First-principles data

| Compound | Symmetry | Case | Method | Remark | Result | expt. |
|---|---|---|---|---|---|---|
| TbNiGa2 | Cmcm, No. 63 | - | r2SCAN | - | bulk modulus 101 GPa | - |
| Ag3Rh(PO4)2 | C2/m, No. 12 | electrons | HSE06 + spin-orbit coupling | - | Seebeck coefficient at 300 K (doping 1e+18 per cm³) -418 μV/K; Seebeck coefficient at 300 K (doping 1e+19 per cm³) -227 μV/K; Seebeck coefficient at 300 K (doping 1e+20 per cm³) -84 μV/K; Seebeck coefficient at 300 K (doping 1e+21 per cm³) -69 μV/K | - |
| Mg3Fe2O5 | P-1, No. 2 | - | r2SCAN+U | - | distance to the next valence band of its spin 0.33 eV | - |
| La2Ni3AgAs4 | P-4m2, No. 115 | - | r2SCAN | - | electrons per atom (filled shells, La 5d) 2.2; electrons per atom (filled shells, La 4f) 0.2; band centre from the Fermi level (filled shells, La 4f) -1.97 eV; electrons per atom (filled shells, Ni 3d) 8.9; band centre from the Fermi level (filled shells, Ni 3d) -2.01 eV; electrons per atom (filled shells, Ag 4d) 9.7 | - |
| V5Ni | Cmmm, No. 65 | - | r2SCAN | - | density 6.79 g/cm³ | - |
| Li3Pt4Ge | Cmmm | - | r2SCAN | - | net magnetic moment 0.00 μB per atom | - |
| cubic niobium nitride | - | - | r2SCAN | - | volume 10.7 Å³ per atom | volume 10.47 Å³/atom (diffraction) |
| ordered Ba0.8Sr0.2Au | P4/mmm, No. 123 | - | r2SCAN | - | reflectance (450 nm) 20 %; reflectance (550 nm) 37 %; reflectance (633 nm) 45 %; reflectance (650 nm) 47 % | - |
| Zr4C2SbS(11-20) surface | P-6m2, No. 187 | 8.5 Å thin film | PBEsol | - | work function 3.63 eV | - |
| Ba2CaUO6 | P21/c, No. 14 | - | r2SCAN | - | electronic permittivity 3.97; ionic permittivity 12.4; refractive index 1.99; birefringence 0.021; reflectance below the gap 0.110; electronic polarisability 19.4 Å³ per formula unit | - |
| CdSe(10-10)/Nb6C5 interface | - | - | r2SCAN with HSE06 band edges | this method failed its lab check | electron barrier -0.15 eV; hole barrier 1.56 eV | - |
| wurtz-stannite AgCd2GaS4 | - | - | r2SCAN | - | static dielectric constant 8.9 | - |